Simulation summary

* HfIrAl (space group P-62m): DFT-r2SCAN E_hull 19 meV/atom, cohesive energy (E_coh) 6.69 eV per atom, DOS at E_F 0.44 per eV per atom, band-structure Sommerfeld coefficient γ_band 3.12 mJ/(mol K²), crystal density 12.94 g cm⁻³, formation energy E_f calculated with spin–orbit coupling (SOC) -1.001 eV per atom
* Fe5Ni6Cu (space group Cmmm): DFT-r2SCAN E_hull 30 meV/atom, cohesive energy (E_coh) 4.67 eV per atom, DOS at E_F 0.57 per eV per atom, band-structure Sommerfeld coefficient γ_band 16.1 mJ/(mol K²), crystal density 8.60 g cm⁻³
* W-Co-Ni compound WCoNi₆ (space group Fmmm): PBEsol+DMFT electronic specific heat coefficient C_el/T 31.368 mJ/(mol K²)
* Sc₄Ti₂N₃S₃ (space group C2/c): DFT-r2SCAN E_hull 90 meV/atom, cohesive energy (E_coh) 6.05 eV per atom, DOS at E_F 0.28 per eV per atom, band-structure Sommerfeld coefficient γ_band 8.0 mJ/(mol K²), crystal density 4.23 g cm⁻³
* Mg-Pt-Au compound Mg₄PtAu (space group R-3m): DFT-r2SCAN E_hull 76 meV/atom, cohesive energy (E_coh) 3.21 eV per atom, DOS at E_F 0.33 per eV per atom, band-structure Sommerfeld coefficient γ_band 4.74 mJ/(mol K²), crystal density 6.45 g cm⁻³, formation energy E_f calculated with spin–orbit coupling (SOC) -0.545 eV per atom
* BaAg2SiSe4 (space group I222): r²SCAN+rVV10 vibrational entropy S_vib at T = 50 K 68.8 J/(mol K), vibrational entropy S_vib at T = 100 K 152.0 J/(mol K), vibrational entropy S_vib at T = 200 K 264.0 J/(mol K), vibrational entropy S_vib at T = 298 K 336.8 J/(mol K), vibrational entropy S_vib at T = 600 K 472.0 J/(mol K), vibrational entropy S_vib at T = 1000 K 572.8 J/(mol K)
* Hf6ZnAl2 (space group P-62m): DFT-r2SCAN E_hull 36 meV/atom, cohesive energy (E_coh) 5.47 eV per atom, DOS at E_F 0.77 per eV per atom, band-structure Sommerfeld coefficient γ_band 16.47 mJ/(mol K²), crystal density 10.98 g cm⁻³, formation energy E_f calculated with spin–orbit coupling (SOC) -0.266 eV per atom
* Ir-Rh-Pt compound IrRh₂Pt (space group P4/mmm): PBEsol+DMFT electronic specific heat coefficient C_el/T 10.364 mJ/(mol K²)
* YMgSe2 (space group R3m): DFT-r2SCAN E_hull 72 meV/atom, cohesive energy (E_coh) 4.42 eV per atom, DOS at E_F 0.08 per eV per atom, band-structure Sommerfeld coefficient γ_band 0.80 mJ/(mol K²), crystal density 4.99 g cm⁻³
* α-spodumene (LiAlSi₂O₆): DFT-r2SCAN vibrational entropy S_vib at T = 50 K 4 J/(mol K), vibrational entropy S_vib at T = 100 K 21 J/(mol K), vibrational entropy S_vib at T = 200 K 76 J/(mol K), vibrational entropy S_vib at T = 298 K 131 J/(mol K), vibrational entropy S_vib at T = 600 K 263 J/(mol K), vibrational entropy S_vib at T = 1000 K 378 J/(mol K); vs expt.: standard entropy = 129.3 J/(mol K) (α-spodumene, 298.15 K)
* yttrium copper selenide Y₃CuSe₆ (space group P-1): PBEsol+DMFT electronic specific heat coefficient C_el/T 2.36 mJ/(mol K²)
* CaGeSeO₆ (space group P-31c): DFT-r2SCAN C_V,m at 50 K 15.3 J/(mol K), C_V,m at 100 K 51.3 J/(mol K), C_V,m at 200 K 115.2 J/(mol K), C_V,m at 298 K 156.6 J/(mol K), C_V,m at 600 K 202.5 J/(mol K), C_V,m at 1000 K 216.0 J/(mol K)
* Mo₂SiP (space group P2₁/c), 2/2 SL: PBEsol+DMFT electronic specific heat coefficient C_el/T 6.272 mJ/(mol K²)
* niobium platinum telluride Nb₂PtTe₆ (space group C2/m): r²SCAN+rVV10 E_hull 38 meV/atom, cohesive energy (E_coh) 4.32 eV per atom, DOS at E_F 0.21 per eV per atom, band-structure Sommerfeld coefficient γ_band 4.50 mJ/(mol K²), crystal density 7.74 g cm⁻³, formation energy E_f calculated with spin–orbit coupling (SOC) -0.454 eV per atom
* face-centered cubic neodymium (Nd): DFT-r2SCAN E_hull 12 meV/atom, DOS at E_F 1.30 per eV per atom, band-structure Sommerfeld coefficient γ_band 3.06 mJ/(mol K²), crystal density 6.74 g cm⁻³; vs expt.: Nd (P63/mmc): Sommerfeld coefficient = 58 mJ/(mol K²) (low-temperature specific heat); Nd (phase not stated): density = 7 g/cm³ (293 K, one allotrope, not named)
* Pd-Sn compound PdSn (space group P6₃/mmc): DFT-r2SCAN E_hull 18 meV/atom, cohesive energy (E_coh) 4.17 eV per atom, DOS at E_F 0.45 per eV per atom, band-structure Sommerfeld coefficient γ_band 2.10 mJ/(mol K²), crystal density 9.29 g cm⁻³, formation energy E_f calculated with spin–orbit coupling (SOC) -0.480 eV per atom
* Sr-Ca-Au compound Sr₂CaAu (space group Pnma): DFT-r2SCAN E_hull 10 meV/atom, cohesive energy (E_coh) 2.73 eV per atom, DOS at E_F 0.84 per eV per atom, band-structure Sommerfeld coefficient γ_band 7.92 mJ/(mol K²), crystal density 4.45 g cm⁻³, formation energy E_f calculated with spin–orbit coupling (SOC) -0.468 eV per atom
* zirconium nickel oxide Zr₃NiO (space group Cmcm), +1% (001) biaxial strain: PBEsol+DMFT electronic specific heat coefficient C_el/T 8.945 mJ/(mol K²)
* amorphous Al₂O₃-TiO₂-HfO₂ (molar ratio 39.9:40.6:19.6): r²SCAN+rVV10 (remark: a learned potential made the glass) vibrational entropy S_vib at 300 K 1.82 k_B per atom, ZPE 82.8 meV/atom
* Y₆Sb₂Te₃Se (space group C2/m): r²SCAN+rVV10 E_hull 23 meV/atom, cohesive energy (E_coh) 5.10 eV per atom, DOS at E_F 0.37 per eV per atom, band-structure Sommerfeld coefficient γ_band 10.6 mJ/(mol K²), crystal density 6.05 g cm⁻³, formation energy E_f calculated with spin–orbit coupling (SOC) -1.608 eV per atom
* Zr₃NiPt₂ZnAl₂ (space group Amm2): DFT-r2SCAN E_hull 0.0 meV/atom, cohesive energy (E_coh) 5.55 eV per atom, DOS at E_F 0.54 per eV per atom, band-structure Sommerfeld coefficient γ_band 11.43 mJ/(mol K²), crystal density 9.14 g cm⁻³, formation energy E_f calculated with spin–orbit coupling (SOC) -0.915 eV per atom
* Ba2Te2Se5 (space group Imma): r²SCAN+rVV10 E_hull 130 meV/atom, cohesive energy (E_coh) 3.55 eV per atom, DOS at E_F 0.22 per eV per atom, band-structure Sommerfeld coefficient γ_band 4.68 mJ/(mol K²), crystal density 4.87 g cm⁻³, formation energy E_f calculated with spin–orbit coupling (SOC) -0.995 eV per atom
* CuC2N3 (space group Cmcm): r²SCAN+rVV10, harmonic, at constant volume isochoric heat capacity at 298 K from r2SCAN harmonic lattice dynamics 98.4 J/(mol K)
* Mg5CBi2 (space group Cmcm): PET-MAD, harmonic, at constant volume, on a structure that the potential relaxed and DFT didn't constant-volume heat capacity C_V at 298 K (MLIP, harmonic approximation) 179.2 J/(mol K)
* barium yttrium indium telluride Ba₂YInTe₅ (space group Cmc2₁): r²SCAN+rVV10 C_V,m at 50 K 127.8 J/(mol K), C_V,m at 100 K 189.0 J/(mol K), C_V,m at 200 K 214.2 J/(mol K), C_V,m at 298 K 219.6 J/(mol K), C_V,m at 600 K 223.2 J/(mol K), C_V,m at 1000 K 224.1 J/(mol K)
* ordered InAs₀.₅Sb₀.₅ (space group P3m1): DFT-PBEsol minimum optical phonon frequency ω_min at the Γ point (imaginary modes negative) 33.12 cm⁻¹, linear CTE α_avg (300 K) 4.643 10⁻⁶/K, basal-plane linear expansion coefficient α_⊥ at 300 K 4.732 10⁻⁶/K, CTE ∥ c at 300 K 4.466 10⁻⁶/K, average Grüneisen parameter at 300 K 0.521, C_p(300 K) 48.14 J/(mol K)
* Cu-Au compound Cu₂Au₁₃ (space group P-1): DFT-r2SCAN E_hull 13 meV/atom, cohesive energy (E_coh) 3.49 eV per atom, DOS at E_F 0.26 per eV per atom, band-structure Sommerfeld coefficient γ_band 9.3 mJ/(mol K²), crystal density 17.68 g cm⁻³, formation energy E_f calculated with spin–orbit coupling (SOC) -0.010 eV per atom
* half-Heusler VCoSn: DFT-r2SCAN C_V,m at 50 K 13.8 J/(mol K), C_V,m at 100 K 38.4 J/(mol K), C_V,m at 200 K 61.5 J/(mol K), C_V,m at 298 K 68.4 J/(mol K), C_V,m at 600 K 73.2 J/(mol K), C_V,m at 1000 K 74.1 J/(mol K)
* barium nickel antimonide BaNiSb₂ (space group Fmm2): r²SCAN+rVV10 E_hull 70 meV/atom, cohesive energy (E_coh) 3.86 eV per atom, DOS at E_F 0.57 per eV per atom, band-structure Sommerfeld coefficient γ_band 5.36 mJ/(mol K²), crystal density 6.49 g cm⁻³, formation energy E_f calculated with spin–orbit coupling (SOC) -0.679 eV per atom
* yttrium scandium carbide Y₃ScC₂ (space group C2/m): r²SCAN+rVV10 E_hull 23 meV/atom, cohesive energy (E_coh) 5.89 eV per atom, DOS at E_F 0.41 per eV per atom, band-structure Sommerfeld coefficient γ_band 5.76 mJ/(mol K²), crystal density 4.29 g cm⁻³
* strontium iron ruthenium oxide Sr₃Fe₂RuO₉ (space group P-3m1): r²SCAN+U E_hull 17 meV/atom, DOS at E_F 0.07 per eV per atom, band-structure Sommerfeld coefficient γ_band 2.6 mJ/(mol K²), crystal density 5.77 g cm⁻³
* Tl-Bi compound TlBi₂ (space group P6/mmm): PBEsol+SOC superconducting gap Δ 1.0 meV, relative spread of the superconducting gap 29 %, London penetration depth λ_L 50 nm, coherence length ξ 76 nm, phonon-enhanced Sommerfeld coefficient 9.2 mJ/(K² mol of formula units), density of states at the Fermi level for both spins 0.51 per eV per atom; vs expt.: Sommerfeld coefficient = 8.64 mJ/(mol K²) (below 4 K, by relaxation calorimetry, on a polycrystal)